compound & space group & measured & method & C$_v$(50 K) [J/(mol K)] & C$_v$(100 K) [J/(mol K)] & C$_v$(200 K) [J/(mol K)] & C$_v$(298 K) [J/(mol K)] & C$_v$(600 K) [J/(mol K)] & C$_v$(1000 K) [J/(mol K)] \\
\hline
rhombohedral Ti$_2$Fe$_3$Sb$_2$ & No. 160 & - & DFT-r2SCAN & 28.0 & 91.0 & 145.6 & 160.3 & 170.8 & 173.6 \\
monoclinic AgPtO$_2$ & No. 10 & - & DFT-r2SCAN & 24.8 & 41.6 & 64.4 & 78.4 & 93.2 & 97.2 \\
delafossite cuprous chromite (CuCrO2) & - & heat capacity = 76.52 J/(mol K) (powder, 298.15 K, DSC and drop calorimetry) & r²SCAN+U & 12.4 & 29.2 & 57.2 & 74.0 & 91.6 & 96.8 \\
rhombohedral CdAlSbS & No. 160 & - & r²SCAN+rVV10 & 32.8 & 58.4 & 82.8 & 91.2 & 97.6 & 98.8 \\
NaSrRhH6 & F-43m & - & DFT-r2SCAN & 28.8 & 58.5 & 87.3 & 111.6 & 163.8 & 194.4 \\
tetragonal Zr$_2$Pd$_2$GaBi & No. 122 & - & DFT-r2SCAN & 47.4 & 103.8 & 135.6 & 142.8 & 148.2 & 148.8 \\
Zn3InGaO6 & R3m & - & DFT-r2SCAN & 34 & 90 & 173 & 216 & 256 & 267 \\
rhombohedral Sr$_6$BiFe(BO$_3$)$_6$ & No. 148 & - & r²SCAN+U & 112 & 275 & 451 & 550 & 694 & 755 \\
CdSbP & C2 & - & r²SCAN+rVV10 & 30.0 & 49.5 & 65.1 & 69.9 & 73.5 & 74.4 \\
orthorhombic SrMn$_2$S$_4$ & No. 43 & - & DFT-r2SCAN & 41.3 & 95.2 & 144.2 & 159.6 & 170.8 & 172.9 \\
K6MgO4 & P63mc & - & DFT-r2SCAN & 64 & 148 & 222 & 248 & 267 & 272 \\
monoclinic CaBi$_2$O$_4$ & No. 12 & CaBi2O4 (C2/c): heat capacity = 151.3 J/(mol K) (298.15 K) & r²SCAN+rVV10 & 35.7 & 72.1 & 123.9 & 147.0 & 166.6 & 171.5 \\
tetragonal Na$_2$SrP$_4$O$_{12}$ & No. 125 & - & DFT-r2SCAN & 51 & 135 & 247 & 312 & 407 & 446 \\
CaRuF6 & P312 & - & DFT-r2SCAN & 39.2 & 86.4 & 142.4 & 166.4 & 189.6 & 196.0 \\
åkermanite-type Ba$_2$MnGe$_2$O$_7$ & - & - & r²SCAN+U & 61 & 125 & 197 & 235 & 278 & 292 \\
trigonal Sr$_2$CaS$_3$ & No. 164 & - & r²SCAN+rVV10 & 34.8 & 90.0 & 129.6 & 140.4 & 147.0 & 148.8 \\